{"formula": "WRuIrCu", "sg": "Pmmm", "xc": "SevenNet-0 (machine-learned potential)", "remark": "without LO-TO splitting", "highest zone-center phonon [cm⁻¹]": 186}
{"formula": "AuCoPd2As2", "sg": "P-4m2", "xc": "PET-OMat-S (machine-learned potential)", "remark": "without LO-TO splitting", "highest zone-center phonon [cm⁻¹]": 230}
{"formula": "W8Hg", "sg": "I4/mmm", "case": "[001] axis strained uniaxially by +1.2%", "xc": "CHGNet 0.3.0 (machine-learned potential)", "remark": "without LO-TO splitting", "highest zone-center phonon [cm⁻¹]": 169}
{"formula": "Ba2In5As5", "sg": "Pnma", "xc": "r2SCAN+rVV10", "remark": "without LO-TO splitting", "highest zone-center phonon [cm⁻¹]": 213}
{"formula": "2H-WTe2", "sg": "P63/mmc", "case": "+2.4% biaxial strain in the (0001) plane, other dimensions held", "xc": "r2SCAN+rVV10", "remark": "without LO-TO splitting", "highest zone-center phonon [cm⁻¹]": 242}
{"formula": "BaIrF6", "sg": "R-3m", "xc": "SevenNet-0 (machine-learned potential)", "remark": "without LO-TO splitting", "highest zone-center phonon [cm⁻¹]": 571}
{"formula": "Ba3Sn2O7", "sg": "I4/mmm", "xc": "r2SCAN meta-GGA", "remark": "without LO-TO splitting", "highest zone-center phonon [cm⁻¹]": 658}
{"formula": "P-Ti3AlC", "case": "(001) plane strained biaxially by -1.2%", "xc": "r2SCAN meta-GGA", "remark": "without LO-TO splitting", "highest zone-center phonon [cm⁻¹]": 730}
{"formula": "Mg2SO4", "sg": "P2/c", "xc": "MACE-MPA-0+D3(BJ) (machine-learned potential)", "remark": "without LO-TO splitting", "highest zone-center phonon [cm⁻¹]": 1091}
{"formula": "PdP3", "sg": "Im-3", "xc": "r2SCAN meta-GGA", "remark": "without LO-TO splitting", "highest zone-center phonon [cm⁻¹]": 444}
{"formula": "CuV3O8", "sg": "Cm", "xc": "r2SCAN meta-GGA", "remark": "has imaginary modes; without LO-TO splitting", "highest zone-center phonon [cm⁻¹]": 990}
{"formula": "Mn2P", "sg": "I4/mcm", "xc": "r2SCAN meta-GGA", "remark": "without LO-TO splitting", "highest zone-center phonon [cm⁻¹]": 501}
{"formula": "CdO", "sg": "Fm-3m", "case": "+1.5% uniaxial strain along [001]", "xc": "GGA-PBEsol", "remark": "without LO-TO splitting", "highest zone-center phonon [cm⁻¹]": 272, "measured": "unstrained CdO (rocksalt, Fm-3m): highest zone-centre phonon = 262 cm⁻¹ (infrared measurements)"}
{"formula": "AgCuP2O6", "sg": "C2/c", "xc": "r2SCAN meta-GGA", "remark": "has imaginary modes; without LO-TO splitting", "highest zone-center phonon [cm⁻¹]": 1252}
{"formula": "Al2CTe", "sg": "P-4m2", "xc": "MACE-MPA-0 (machine-learned potential)", "remark": "doubtful: it relaxed to a cell whose proportions differ from the given one's by over 8%; without LO-TO splitting", "highest zone-center phonon [cm⁻¹]": 650}
{"formula": "Fe2Ni12GaSn", "sg": "I4/mmm", "xc": "PET-OMat-S (machine-learned potential)", "remark": "without LO-TO splitting", "highest zone-center phonon [cm⁻¹]": 283}